At the r2SCAN level, Al4HoTb in F-43m, #216 shows an energy of formation of -0.6 eV per atom.
According to MACE-MPA-0 (machine-learned potential), cubic NaO4Cl has an energy of formation of -0.6 eV per atom. In the lab, NaO4Cl (Cmcm) shows a formation enthalpy of -383.3 kJ/mol (298.15 K, evaluated thermochemical table).
At the r2SCAN level, scandium sesquichloride in C2/m, #12 shows an energy of formation of -2.0 eV per atom.
According to r2SCAN, V2TiP2S in P6_3/mmc, #194 has an energy of formation of -1.1 eV per atom.
At the HSE06 level, rhombohedral BiBa2SbO6 shows an energy of formation of -2.0 eV per atom.
According to r²SCAN+rVV10, BaSiO2S in Pna2_1, #33 has an energy of formation of -2.7 eV per atom.
At the r2SCAN level, Cr2BiTe4 in P2/m, #10 shows an energy of formation of -0.3 eV per atom.
According to r2SCAN, NiCuKF6 in P4/nmm, #129 has an energy of formation of -2.2 eV per atom.
According to r2SCAN, Zn7Sm2As7 in R3m, #160 has an energy of formation of -0.6 eV per atom.
At the r2SCAN level, Sn4SbSe3 in Pm-3m, #221 shows an energy of formation of -0.3 eV per atom.
At the HSE06 level, copper(II) hexafluorotitanate in P4/mmm, #123 shows an energy of formation of -2.8 eV per atom.
At the r2SCAN level, SnPb2Sr in P3m1, #156 shows an energy of formation of -0.4 eV per atom.
At the r2SCAN level, Bi2LuO4I in P4/mmm, #123 shows an energy of formation of -2.1 eV per atom.
According to r²SCAN+rVV10, TlAcTe2 in I41/amd has an energy of formation of -1.3 eV per atom.
According to PBE, CsRaI3 in Pnma has an energy of formation of -1.7 eV per atom.
At the HSE06 level, scotlandite (lead sulphite) shows an energy of formation of -1.3 eV per atom. When PbSO3 (phase not stated) is measured, the formation enthalpy is -669.9 kJ/mol (298 K).
At the r2SCAN level, B3P3N8 in Pm, #6 shows an energy of formation of -0.7 eV per atom.
At the RPBE level, Nb2Si2CN in P4mm shows an energy of formation of -0.2 eV per atom.
According to r2SCAN, BBi3N in P2, #3 has an energy of formation of -0.5 eV per atom.
According to r2SCAN, Sn2Pt2Nb in P3m1, #156 has an energy of formation of -0.4 eV per atom.
At the r2SCAN level, Ga3Pd7 in C2/m, #12 shows an energy of formation of -0.6 eV per atom.
At the PBE level, Zr2VCN2 in I4mm, #107 (remark: doubtful: it includes the strain energy of another functional's geometry) shows an energy of formation of -1.3 eV per atom.
At the r2SCAN level, CsPt3PbBi2 in R-3m shows an energy of formation of -0.1 eV per atom.
At the r2SCAN level, Nb2Ti in P-3m1, #164 (non-spin-polarized) shows an energy of formation of 0.0 eV per atom.